Computed values

SrLa₅Al₃ (P6₃/mcm, hexagonal) was studied in r2SCAN, where its plasma frequency equals 2.28 eV, its rms Fermi velocity ⟨v_F²⟩^(1/2) equals 2.59 ×10⁵ m/s, its ρλ equals 25.9 ×10⁻¹⁶ Ω m², its minimum plasma frequency equals 1.90 eV, its maximum plasma energy ħω_p equals 2.90 eV and its figure of merit ρλ along the optimal transport axis equals 15.0 ×10⁻¹⁶ Ω m².

N-type carriers in LiNbO3-type MgSnO₃ was studied in r²SCAN + SOC, where its Seebeck coefficient at 300 K and a carrier concentration of 1e+18 cm⁻³ equals -349 uV/K, its Seebeck coefficient at 300 K and a carrier concentration of 1e+19 cm⁻³ equals -165 uV/K and its Seebeck coefficient at 300 K and a carrier concentration of 1e+20 cm⁻³ equals -47 uV/K.

Within r2SCAN, NbCu₂ (P6/mmm, hexagonal) is found to have a size of the Cu NMR quadrupolar coupling CQ of 12.7 MHz and a Cu NQR frequency ν_NQR (highest line) of 6.35 MHz.

Mn₃FeGe₂ (Ibam, orthorhombic) was studied in r2SCAN, where its mean atomic volume equals 14.6 Å³/atom.

Within r2SCAN, ScNbIr₂Sb₂ (Pmn2₁, orthorhombic) is found to have a distance between the nearest niobium and iridium atoms of 2.55 Å, a distance between the nearest iridium and antimony atoms of 2.66 Å and a distance between the nearest scandium and iridium atoms of 2.74 Å.

ZrPtIn (F4̄3m, cubic) was studied in PET-OMat-S (machine-learned potential), where its mean atomic volume equals 22.3 Å³/atom.

P3221 SiO2(10-11) on Cmcm CsCuO(100), fit 2 was studied in r²SCAN+rVV10 with HSE06 band edges, where its valence band offset of SiO₂ with respect to CsCuO equals -5.19 eV and its conduction band offset of SiO₂ with respect to CsCuO equals 0.487 eV.

Within LDA, a neutral Sr vacancy defect (VSr) in SrFe₂P₄ (I4/mmm, tetragonal) (28-atom cell, from the pure elements) (remark: doubtful: it includes the strain energy of another functional's geometry) is found to have a defect formation energy of 3.79 eV.

Within r²SCAN+rVV10, Np(HPO3)2 (C2/m) is found to have a cohesive energy of 5.32 eV atom⁻¹, a density of 4.46 g cm⁻³ and an energy of formation including the spin-orbit interaction of -2.269 eV atom⁻¹.

YRh₇ (Fm3̄m, cubic) was studied in r2SCAN, where its per-atom electron population of the occupied Y(4d) states equals 2.3, its centre of gravity of the occupied Y 4d states with respect to the Fermi energy equals -3.24 eV, its per-atom electron population of the occupied Rh(4d) states equals 8.2 and its centre of gravity of the occupied Rh 4d states with respect to the Fermi energy equals -2.71 eV.

Mg₂CrTa₂O₈ (P1̄, triclinic) was studied in r²SCAN+U, where its hole effective mass along a direction 20° from [11̄0] equals 45 m_0.

The N 1s core level of Zn2PN3 (Cmc21) was studied in HSE06, where its BE relative to the VBM equals 395.30 eV.

Within r2SCAN, FeRu4Al3 (P4/mmm) is found to have a log-log slope of magnetic moment versus volume of 1.00 and a K of 226 GPa.

Ti₃GeN (Cmcm, orthorhombic) was studied in r2SCAN, where its ρ (I ∥ a) at 300 K equals 16 uOhm cm, its 300 K resistivity in the b direction equals 69 uOhm cm and its c-axis resistivity at 300 K equals 46 uOhm cm.

Within HSE06 + SOC, n-type carriers in La₂Ti₂O₇ (Cmc2₁, orthorhombic) is found to have a Seebeck coefficient at 900 K and a carrier concentration of 1e+18 cm⁻³ of -724 uV/K, a Seebeck coefficient at 900 K and a carrier concentration of 1e+19 cm⁻³ of -526 uV/K, a Seebeck coefficient at 900 K and a carrier concentration of 1e+20 cm⁻³ of -330 uV/K and a Seebeck coefficient at 900 K and a carrier concentration of 1e+21 cm⁻³ of -151 uV/K.

Within HSE06, BeZn4S3Te2 (R3m) (+2% biaxial strain in the (10-10) plane) is found to have a computed Eg of 1.13 eV.

Ti₂NbCo₃ (Imma, orthorhombic) was studied in r²SCAN + SOC, where its Nb orbital moment for magnetization along the c axis equals -0.011 μB and its orbital moment per Nb atom (M ∥ a) equals -0.010 μB.

Within r2SCAN, VGa2 (Fddd) is found to have a unit-cell parameter a of 5.139 Å, a lattice parameter b of 8.950 Å, a c of 17.69 Å, a density of 6.216 g cm⁻³, an average nearest-neighbor distance of 2.598 Å and an average bond length from Ga to its 8 closest atoms of 2.725 Å.

Within TASK, MgWRh₂ (P4/mmm, tetragonal) (+1.5% biaxial strain in the (100) plane) is found to have a density of states within about 0.2 eV of the Fermi energy of 0.584 states/eV per atom and a ⟨vF⟩ of 5.561 10⁵ m/s.

SrNiAuSn₂ (P4/nmm, tetragonal) was studied in r2SCAN, where its strontium electric field gradient (Vzz) equals 0.75 ×10²¹ V/m², its EFG asymmetry parameter η at the Sr site equals 0.00, its size of the Sr NMR quadrupolar coupling CQ equals 5.52 MHz, its Sr NQR frequency ν_NQR (highest line) equals 0.919 MHz, its nickel electric field gradient (Vzz) equals -1.92 ×10²¹ V/m² and its EFG asymmetry parameter η at the Ni site equals 0.00.

Within r2SCAN, LuCu₃S₃ (R3̄, rhombohedral) is found to have a density of states effective mass for electrons of 0.96 m_0, an effective density of states at the conduction band edge at 300 K of 2.4e+19 cm^-3, an energy distance from the lowest conduction band to the next of 0.31 eV, a hole mass of 0.70 m_0, a hole DOS effective mass of 1.3 m_0 and an effective density of states at the valence band edge at 300 K of 3.7e+19 cm^-3.

SrTi(PO₄)₂ (C2/c, monoclinic) was studied in r2SCAN, where its size of the Ti NMR quadrupolar coupling CQ equals 30.6 MHz, its Ti NQR frequency ν_NQR (highest line) equals 6.54 MHz, its phosphorus electric field gradient (Vzz) equals -2.73 ×10²¹ V/m² and its EFG asymmetry parameter η at the P site equals 0.21.

In the lab, As2O3 (P21/c) shows a volume of 15.74 Å³/atom (diffraction). Within rev-vdW-DF2, As₂O₃ (C2, monoclinic) is found to have a mean atomic volume of 17.1 Å³/atom.

La3Ga4Ge4 (Immm) was studied in r2SCAN, where its hyperbolic bandwidth equals 0.00 eV and its average interband contribution to Im(ε) in the 800–2500 nm range equals 47.